Calculated properties

We ran r²SCAN on ordered InSb₀.₂₅As₀.₇₅ (Pmm2) and found that its density is 5.56 g/cm^3, its decomposition energy (negative if stable) is 15 meV atom⁻¹, its E_coh per atom is 2.93 eV per atom and its DOS at EF is 0.00 per eV per atom.
When Li₂CP₂ (I4/mmm) is calculated with GGA-PBEsol, the formation enthalpy is 0.04 eV per atom.
When NaSnP (P6₃mc) is calculated with r²SCAN, the electronic dielectric constant is 8.88, the lowest optical phonon frequency is -14 cm-1 and the highest phonon frequency at Γ with the non-analytical term correction is 325 cm-1.
When Ni₃AgGe (P3̄) is calculated with r²SCAN+rVV10, the formation enthalpy is -0.17 eV per atom.
We ran GGA-PBEsol on Y₃GaN₄ (P4̄m2) and found that its bulk elastic modulus is 124 GPa.
When antifluorite dipotassium oxide is calculated with r²SCAN, the average volume per atom is 21.5 Å3/atom. When it is measured, the volume is 22.22 Å³/atom (diffraction).
We ran GGA-PBE on Ba₂Cr₂V₃O₉ (P4/mmm) and found that its average volume per atom is 11.4 Å3/atom.
When L10 PdPt (P4/mmm) is calculated with rSCAN (remark: doubtful: it includes the strain energy of another functional's geometry), the enthalpy of mixing ΔH_mix with respect to pure Fm3̄m platinum and Fm3̄m palladium is -30.65 meV atom⁻¹.
When Sc₂TaWC₄ (R3̄m) is calculated with PBEsol with the coupling to phonons, the electronic specific heat coefficient γ is 11.34 mJ/(mol K²).
We ran GGA-PBEsol on WMo (P4/nmm) (remark: without LO-TO splitting) and found that its highest optical phonon frequency at Γ is 230 cm-1.
We ran vdW-DF3-opt2 on InBi (P4/nmm) and found that its theoretical bandgap is 0.00 eV.
When a sheet of Bi2Te3 (R-3m) (3 layers) is calculated with DFT-LDA, the energy of cleavage is 0.39 J m⁻².
When RbPt₂O₃ (R3̄m) is calculated with GGA-PBE, the density is 7.68 g/cm^3, the decomposition energy (negative if stable) is 8 meV atom⁻¹ and the E_coh per atom is 4.27 eV per atom.
When CrVO₃(OH) (Pm) is calculated with r²SCAN+U+rVV10 fit to orders, the width of the magnon spectrum from mapping the energies of magnetic orders onto a spin model is 134 meV, the Curie-Weiss temperature from energy mapping is 144 K and the spin wave stiffness coefficient from exchange constants fitted to spin configurations is 93 meV Å².
When VNi₆Rh (Cmmm) is calculated with r²SCAN, the largest atom-resolved magnetic moment is 0.56 μ_B, the saturation magnetization is 0.31 T and the absolute spin polarisation at the Fermi level is 51 %.
We ran GGA-PBEsol on Li₂IrPt (Imm2) and found that its bulk resistivity at room temperature is 8.6 μΩ·cm.
When Ag6PdCl8 (Fm-3m) is calculated with r²SCAN, the density is 5.11 g/cm^3 and the E_coh per atom is 2.74 eV per atom.
We ran r²SCAN on CaAl₂S₄ (calcium thioaluminate) (I4̄) and found that its average volume per atom is 23.2 Å3/atom.
When Hg₄ZrCl₅ (Cmmm) is calculated with r²SCAN+rVV10, the average volume per atom is 29.4 Å3/atom.
When K₂W₃O₉(TeO₃) (P2₁/c) is calculated with r²SCAN, the average volume per atom is 15.1 Å3/atom. In the lab, it shows a volume of 15.08 Å³/atom (diffraction).
When 3C-SiC (F-43m) is calculated with PBE0@PBE, the theoretical lowest direct band-gap energy E_dir is 6.415 eV. Experimentally, SiC (F-43m) has a smallest direct gap of 6.0 eV (cubic, 300 K).
When Na₂CN₂ (disodium cyanamide) (C2/m) is calculated with r²SCAN, the formation enthalpy is -0.58 eV per atom.
We ran GGA-PBE on NbSiC₂ (P3m1) and found that its DOS near EF (about ±0.2 eV) is 0.249 states/eV per atom.
We ran r²SCAN on Li₂ThHg (Fm3̄m) and found that its net magnetization is 0.00 Bohr magnetons per atom.
We ran GGA-PBEsol on TiGeSb (P4/nmm) and found that its DOS near EF (about ±0.2 eV) is 0.426 states/eV per atom, its intraband plasma frequency ωp (isotropic average) is 4.000 eV, its ωp (basal plane) is 4.625 eV, its Drude ħω_p (c-axis component) is 2.287 eV, its directionally averaged resistivity–mean free path product is 16.72 10⁻¹⁶ Ω m² and its (ρλ)_ab is 12.55 10⁻¹⁶ Ω m².
We ran GGA-PBE on CuGaF₆ (R3̄) and found that its largest atom-resolved magnetic moment is 1.11 μ_B, its saturation magnetization is 0.00 T and its energy of the lowest non-ferromagnetic order relative to the ferromagnetic state is -4 meV per magnetic atom.
We ran GFN1-xTB (tight binding) on SiSn (P-6m2) (+2.25% biaxial strain in the (0001) plane, other dimensions held) and found that its strain-induced change in total energy is 13.00 meV atom⁻¹ and its direction-averaged in-plane stress σip (positive for tension) is 3.161 GPa.
We ran GGA-PBEsol on ordered Sc₀.₅In₀.₅N (R3m) and found that its formation enthalpy is -0.87 eV per atom.
When a (112̄0)-oriented surface of ordered In₀.₂₅Al₀.₇₅N (P3m1) (8.0 Å slab) is calculated with HSEsol, the E_vac − E_VBM is 6.12 eV.
We ran r²SCAN+U on NaBiNi₂O₆ (P312) and found that its formation enthalpy is -1.10 eV per atom.
When Rb₂CaCuF₆ (P4/mmm) is calculated with r²SCAN (remark: the magnetic order is undecided), the net magnetization is 0.00 Bohr magnetons per atom.
When hafnon (hafnium silicate) is calculated with GGA-PBEsol (remark: without LO-TO splitting), the highest optical phonon frequency at Γ is 1017 cm-1. In the lab, HfSiO4 (I41/amd) shows a highest zone-centre phonon of 1018 cm⁻¹ (Raman spectroscopy).